compound; space group; case; functional; remark; result; experiment
Sr3Mg6In5; Immm; -; r2SCAN; -; compression modulus 37 GPa; -
CaSc2Zn3; P4/mmm; -; r2SCAN; -; "average Bader volume of Ca 15.0 Å3; average Bader volume of Sc 12.6 Å3; average Bader volume of Zn 26.9 Å3"; -
Cs2NaIrF6; R-3m, No. 166; -; HSE06; -; computed energy gap 4.8 eV; -
PbAg2GeO4; I222; at 12 GPa; vdW-DF-C09; -; computed direct gap Eg,dir 1.192 eV; -
AgCuZnSnSe4; I-4, No. 82; -; MPB, on r2SCAN with the gap of HSE06; -; smallest distance between the centers of two waveguides for 1550 nm light 1164 nm; -
(100) Ca2ZnN2 surface; I4/mmm, No. 139; 5.3 Å slab; LDA; -; E_vac − EF 3.6 eV; -
Nb2VCo3; P63/mmc, No. 194; -; r2SCAN; -; "modulus of the vanadium nuclear quadrupole coupling e²Qq/h 3.22 MHz; maximum vanadium nuclear quadrupole resonance (NQR) frequency 0.679 MHz; Vzz(Co) 1.82 ×10²¹ V/m²; Co-site field-gradient asymmetry parameter 0.54; modulus of the cobalt nuclear quadrupole coupling e²Qq/h 18.5 MHz; maximum cobalt nuclear quadrupole resonance (NQR) frequency 3.83 MHz"; -
SiO2(amorphous)/HfO2(largely crystalline) with a layer of 75% Lu–25% Ba mixed oxide; -; -; r2SCAN with HSE06's opening; a learned potential made the glass; computed band gap of the slab 4.960 eV; -
barium yttrium oxide; Pnma, No. 62; vacancy on the O sublattice, 4c site (0.07, 0.25, 0.57); DD-RSH-CAM; further charges may be stable; "(2+/+) defect level above the top of the valence band 3.96 eV; (2+/+) defect level below the bottom of the conduction band 2.21 eV; (+/0) defect level above the top of the valence band 5.16 eV; (+/0) defect level below the bottom of the conduction band 1.01 eV"; -
La3Mn2Sb3O14; R-3m, No. 166; neutral vacancy on the O sublattice, 18h site at (0.15, 0.85, 0.44), O-rich conditions; r2SCAN+U; -; total magnetic moment change ΔM 0.0 μB; -
Ba2Mg4Au2ZnCd; P4mm, No. 99; 1:1 superlattice; HSEsol+SOC; -; computed energy gap 0.0 eV; -
VNi3/InAs (110); -; -; r2SCAN; -; interfacial energy 0.92 J m⁻²; -
KRbI2O6; Pm, No. 6; -; MACE-MPA-0 (machine-learned potential); -; mean atomic volume 19 Å^3/atom; -
Y3MnInS7; P63; at 300 K; r2SCAN; -; "lattice thermal conductivity 1.2 W/mK; kL (no isotope scattering) 1.2 W/mK; polycrystalline lattice thermal conductivity (100 nm grain size) 0.97 W/mK; lattice thermal diffusivity (D_lat) 0.69 mm²/s; volumetric specific heat at constant volume 1.76 MJ/(m³ K); anharmonic phonon line width in % of frequency (heat-capacity-weighted average) 3.1"; -
Sr2MgPd2; Fdd2; -; r2SCAN; -; "strontium 4d density of states at the Fermi energy per eV per strontium atom 0.45; palladium 4d density of states at the Fermi energy per eV per palladium atom 0.11"; -
TiSn3Sb5; P-43n, No. 218; -; r2SCAN+rVV10; -; mean atomic volume 27 Å^3/atom; -
MnRh6Ga; Pmmm, No. 47; In substituting for Ga, on 1 of 4 sublattice sites; LDA; doubtful: it includes the strain energy of another functional's geometry; substitutional energy 0.8 eV; -
Sr13Al6Si8O; C2/m; -; r2SCAN; -; "average Bader volume of Sr 21.5 Å3; average Bader volume of Al 20.1 Å3; average Bader volume of Si 46.8 Å3; average Bader volume of O 16.7 Å3"; -
alpha-quartz SiO2; P3221; Al on Si's site next to Ga on Si's site; r2SCAN; -; "association energy (Al_Si^{0} + Ga_Si^{0} → (Al_Si–Ga_Si)^{0}, isolated defects minus complex) 0.20 eV; association energy (Al_Si^{-} + Ga_Si^{0} → (Al_Si–Ga_Si)^{-}, isolated defects minus complex) 0.47 eV; association energy (Al_Si^{-} + Ga_Si^{-} → (Al_Si–Ga_Si)^{2-}, isolated defects minus complex) -1.27 eV"; -
LaAgZn; Pnma, No. 62; -; r2SCAN; -; "width of the energy range where the principal components of Re ε differ in sign 0.00 eV; mean imaginary part of the interband dielectric function from 800 to 2500 nm 51"; -
(130) Bi3AsS6 surface; Cmc21, No. 36; outermost layer 2 S, subsurface Bi; r2SCAN+rVV10; -; computed surface electronic gap 1.58 eV; -
LaTiBN; P4/nmm; -; MACE-MPA-0 (machine-learned potential); -; lowest q = 0 optical phonon frequency ν_opt (minus sign if imaginary) 97.32 cm-1; -
PNBrCl; Cm, No. 8; 2:2 superlattice; HSE06+D3; -; "average distance from Cl to the nearest atom 1.997 Å; average distance from Br to the nearest atom 2.180 Å"; -
Y4Pd5Pt; C2/m, No. 12; -; r2SCAN; -; E_f -1.0 eV atom⁻¹; -
MgSO4; Pnma; -; r2SCAN; -; "modulus of the sulfur nuclear quadrupole coupling e²Qq/h 1.57 MHz; maximum sulfur nuclear quadrupole resonance (NQR) frequency 0.806 MHz"; MgSO4 (Cmcm): quadrupole coupling = 2.14 MHz (for S, for ³³S, by solid-state NMR)
KCrV2O7; P2/c, No. 13; -; r2SCAN + SOC; -; μ₀M_spin 0.26 T; -
CaMgAg2; P4/mmm; -; r2SCAN; -; "Vzz(Ca) -0.86 ×10²¹ V/m²; Ca-site field-gradient asymmetry parameter 0.00; modulus of the calcium nuclear quadrupole coupling e²Qq/h 0.851 MHz; maximum calcium nuclear quadrupole resonance (NQR) frequency 0.182 MHz; Vzz(Mg) 0.36 ×10²¹ V/m²; Mg-site field-gradient asymmetry parameter 0.00"; -
LiVF6; C2/m; -; r2SCAN+D3(BJ); -; "lowest q = 0 optical phonon frequency ν_opt (minus sign if imaginary) -44.34 cm-1; direction-averaged optical dielectric constant 2.481; long-wavelength index of refraction (isotropic average) 1.575"; -
C13H16N4O7; P-1, No. 2; -; r2SCAN+rVV10; -; "hull distance 194 meV/atom; cohesive energy 4.85 eV atom⁻¹; ρ 1.59 g/cm³"; -
alpha-quartz germanium(IV) oxide; -; complex formed by an interstitial H atom and Si substituting for Ge; r2SCAN; the host may rearrange around Si_Ge–H_i(-1); (+/-) defect level above the top of the valence band 3.81 eV; -
Ti5IrPt4; P4/mmm, No. 123; -; r2SCAN; -; "density of states at the Fermi level with spin-orbit coupling 0.64 per eV per atom; cohesive energy including spin-orbit coupling 5.98 eV atom⁻¹"; -
Li7AsN4; P42/nmc, No. 137; -; r2SCAN; -; computed Eg^dir 3.42 eV; -